Simulation summary

ThPu2N4 in No. 63
functional: r2SCAN
atomic volume: 15 A^3/atom

Sc4TeS5 in C2
functional: r2SCAN
atomic volume: 23 A^3/atom

Ti3WAl2 in No. 123
functional: HSE12s
atomic volume: 16 A^3/atom

Pd2Pt3Ga in No. 12
functional: r2SCAN
atomic volume: 15 A^3/atom

Ti2Ta2Ru2Co3Ni3 in No. 160, superlattice, 1/1 stacking
functional: HSEsol
atomic volume: 13 A^3/atom

Hf2ZrNi2Pt2As4 in No. 6
functional: r2SCAN
atomic volume: 17 A^3/atom

Cr6NiPt in No. 200
functional: LDA
atomic volume: 11 A^3/atom

Al7P2As5 in R3m
functional: GFN1-xTB (tight binding)
atomic volume: 22 A^3/atom

NiAg2 in No. 139
functional: PET-OMat-S (machine-learned potential)
atomic volume: 15 A^3/atom

Y2GeP in No. 63
functional: HSE06
atomic volume: 23 A^3/atom

NixCo1−xSi2 (x = 0.762) in No. 225, substitutionally disordered alloy
functional: r2SCAN
atomic volume: 13 A^3/atom

C6H2F4O2 in No. 14, (010) plane strained biaxially by +2%
functional: rVV10
atomic volume: 11 A^3/atom

C2H8CdI2N4Te2 in No. 14
functional: HSE06+D3
atomic volume: 18 A^3/atom

D022 VNi3
functional: MEAM (force field)
atomic volume: 12 A^3/atom
measured: volume 11.14 Å³/atom (diffraction)

K2Pd(SO4)2 in No. 2
functional: r2SCAN
atomic volume: 17 A^3/atom

LiCo6P4 in P-6m2
functional: LDA
atomic volume: 11 A^3/atom

Lu5Rh4Ge10 in No. 127
functional: r2SCAN
atomic volume: 18 A^3/atom

BaGa2Se2Te2 in Cccm
functional: PET-OMAD-S (machine-learned potential)
atomic volume: 31 A^3/atom

CaCrMoO6 in No. 8
functional: MACE-MPA-0 (machine-learned potential)
atomic volume: 16 A^3/atom

FrSnBr3 in No. 221
functional: r2SCAN+rVV10
atomic volume: 39 A^3/atom

AuAlTe2 in No. 49
functional: r2SCAN+rVV10
atomic volume: 31 A^3/atom

RbNa2In3Br6 in No. 12
functional: r2SCAN+rVV10
atomic volume: 33 A^3/atom

Sb4Te2Se in No. 166
functional: r2SCAN
atomic volume: 32 A^3/atom

Zr2Ni3Rh3 in Pmmm
functional: r2SCAN
atomic volume: 14 A^3/atom

Cs3Ca2PuO6 in No. 12
functional: r2SCAN+U
atomic volume: 19 A^3/atom

CsNaAg2Te2 in No. 164
functional: MS-PBEl
atomic volume: 33 A^3/atom

NaFeZr2F11 in No. 12
functional: r2SCAN+U
atomic volume: 14 A^3/atom
measured: volume 14.17 Å³/atom (293 K, diffraction)

LuMnInSe3 in No. 63
functional: r2SCAN+rVV10
atomic volume: 26 A^3/atom

LaCeIr2Ga6 in No. 38
functional: LDA
atomic volume: 19 A^3/atom

C9H5N in No. 2, (001) plane strained biaxially by +0.75%
functional: r2SCAN+D3(BJ)
atomic volume: 11 A^3/atom
measured: unstrained C9H5N (P-1): volume 11.28 Å³/atom (120 K, diffraction)

Ca5(BO3)3F in Cm
functional: r2SCAN
atomic volume: 13 A^3/atom
measured: volume 12.59 Å³/atom (diffraction)

In2SnCl2Br2 in No. 12
functional: rVV10
atomic volume: 33 A^3/atom